First-principles data

Crystal, Space group, Theory, Result, expt.
La2AlSn2, Immm, DFT (r2SCAN), reflectance (450 nm) 51 %; reflectance (550 nm) 53 %; reflectance (633 nm) 53 %; reflectance (650 nm) 53 %, -
monoclinic Y4Ga2S, C2/m, DFT (r2SCAN), elastic constant (C44) 56.6 GPa; elastic constant (C55) 48.5 GPa; elastic constant (C66) 65.7 GPa; elastic constant (C15) 4.3 GPa; elastic constant (C25) 1.9 GPa; elastic constant (C35) -1.4 GPa, -
orthorhombic Ce2SnS5, Pbam, DFT (r2SCAN), site moments (Ce) 0.96 μB, "ordered moment 1.15 μB (for Ce, in the basal plane, 1.8 K, SQUID magnetometry)"
monoclinic K2AmCl6, P21/c, r²SCAN+rVV10, hole mass (along b) 2.0 m_e; hole mass (at 10° from c) 4.6 m_e; hole mass (at 10° from the normal to the bc plane) 18 m_e, -